rhombohedral TiWC<sub>2</sub> (titanium tungsten carbide) (space group R-3m, no. 166) by r2SCAN → crystallographic density D<sub>x</sub> 10.42 g/cm^3, signed distance to the hull of all other phases (positive above) 110 meV atom⁻¹, cohesive energy (E<sub>coh</sub>) 7.47 eV atom⁻¹, density of states at the Fermi level 0.29 per eV per atom
rhombohedral NpCo<sub>2</sub> intermetallic (space group R3m, no. 160) by r2SCAN → imaginary part of the dielectric constant due to interband transitions at 0.5 eV 95, imaginary part of the dielectric constant due to interband transitions at 0.75 eV 71, imaginary part of the dielectric constant due to interband transitions at 1 eV 56, imaginary part of the dielectric constant due to interband transitions at 1.25 eV 48, imaginary part of the dielectric constant due to interband transitions at 1.5 eV 38, imaginary part of the dielectric constant due to interband transitions at 2 eV 31
orthorhombic CoB (cobalt monoboride) (space group Pnma, no. 62), ε<sub>biax</sub> = +1.6% in the (001) plane by PBEsol → volume per atom 7.7 Å³ per atom [observed: unstrained CoB (Pnma): volume 7.86 Å³/atom (diffraction)]
triclinic C<sub>8</sub>H<sub>8</sub>N<sub>2</sub>S (space group P-1, no. 2) by r2SCAN → electronic band gap at the r2SCAN level without SOC 2.29 eV
monoclinic Ca<sub>3</sub>V<sub>2</sub>O<sub>8</sub> (calcium orthovanadate) (space group C2/m, no. 12), Sn<sub>Ca</sub> (site 2 of 2), 1/12 substitution by r2SCAN → substitutional energy 5.02 eV
rhombohedral Al<sub>2</sub>O<sub>3</sub>(01-12)/zircon-type TaBO<sub>4</sub>(110) heterojunction by r²SCAN+rVV10 with HSE06 band edges → valence band lineup (Al<sub>2</sub>O<sub>3</sub> measured from TaBO<sub>4</sub>) 0.06 eV, conduction band lineup (Al<sub>2</sub>O<sub>3</sub> measured from TaBO<sub>4</sub>) 2.96 eV
RbN3 (space group P4/mmm) by HSE06 → theoretical band gap 5.06 eV
hexagonal Zr<sub>2</sub>MoN<sub>3</sub> (zirconium molybdenum nitride) (space group P-62m, no. 189) by r2SCAN → volume per atom 12.3 Å³ per atom